Simulation summary

- AlAgO2 (No. 160): HSE06 theoretical direct band gap 3.21 eV, theoretical E_gap with SO coupling 2.53 eV; vs experiment: AlAgO2 (β, cristobalite type): band gap 2.95 eV
- CaGeWO6 (No. 163): HSE06 theoretical direct band gap 4.19 eV, theoretical E_gap with SO coupling 4.12 eV, theoretical direct band gap with SOC 4.12 eV
- Sr3LaC2N4F5 (No. 8): HSE06 theoretical direct band gap 5.65 eV, theoretical E_gap with SO coupling 5.48 eV
- GaLuO3 (No. 185): HSE06 theoretical direct band gap 4.64 eV, theoretical E_gap with SO coupling 4.60 eV
- ZnPbO2 (No. 61): HSE06 theoretical direct band gap 3.13 eV
- RbHTeOF4 (No. 15): HSE06 theoretical direct band gap 6.83 eV, theoretical E_gap with SO coupling 6.53 eV, theoretical direct band gap with SOC 6.73 eV
- C6H13N3O11P2Zn2 (No. 2): HSE06 theoretical direct band gap 6.09 eV, theoretical E_gap with SO coupling 6.08 eV
- Ca3In2As4 (Pnnm): HSE06 theoretical direct band gap 0.88 eV, theoretical E_gap with SO coupling 0.83 eV
- Bi2ZnBa2 (No. 36): HSE06 theoretical direct band gap 0.29 eV, theoretical E_gap with SO coupling 0.00 eV
- Sn2Bi2O7 (No. 9): HSE06 theoretical direct band gap 3.78 eV, theoretical E_gap with SO coupling 3.35 eV, theoretical direct band gap with SOC 3.37 eV; vs experiment: Sn2Bi2O7 (phase not stated): optical gap 2.75 eV (Tauc plot, hydrothermal powder, UV-vis diffuse reflectance)
- α-VLi7N4: HSE06 theoretical direct band gap 3.47 eV, theoretical E_gap with SO coupling 3.47 eV
- C10H9ClCuN2O5 (No. 12): r²SCAN+rVV10 theoretical direct band gap 1.90 eV
- AmNa2Cl6 (No. 136): HSE06 theoretical direct band gap 1.90 eV
- alpha-Sr2CrO4 (I4/mmm): HSE06 theoretical direct band gap 2.39 eV; vs experiment: Sr2CrO4 (I4/mmm): band gap 0.3 eV (film, in-plane optical conductivity)
- TiPbO3 (No. 11): HSE06 theoretical direct band gap 4.12 eV, theoretical E_gap with SO coupling 3.64 eV, theoretical direct band gap with SOC 4.08 eV
- Mg2ScNbO6 (R3): HSE06 theoretical direct band gap 5.54 eV
- C28H10F10 (No. 2): HSE06 theoretical direct band gap 3.23 eV, theoretical E_gap with SO coupling 3.20 eV
- Al4HgO7 (No. 15): HSE06 theoretical direct band gap 3.89 eV, theoretical E_gap with SO coupling 3.88 eV, theoretical direct band gap with SOC 3.89 eV
- TaCuO3F (No. 2): r²SCAN theoretical direct band gap 1.93 eV, theoretical E_gap with SO coupling 1.80 eV
- WCdF6 (No. 12): HSE06 theoretical direct band gap 2.12 eV
- Mg2Zn2N3H6F5 (No. 1): HSE06 theoretical direct band gap 5.32 eV, density 2.17 g/cc
- V2MgO6 (No. 12): HSE06 theoretical direct band gap 4.35 eV, theoretical E_gap with SO coupling 4.21 eV
- PaIn3Sr2Se6 (No. 12): r²SCAN+rVV10 theoretical direct band gap 1.11 eV, theoretical E_gap with SO coupling 0.92 eV
- Sr2Bi2O2S3 (C2/m): HSE06 theoretical direct band gap 2.17 eV, theoretical E_gap with SO coupling 1.61 eV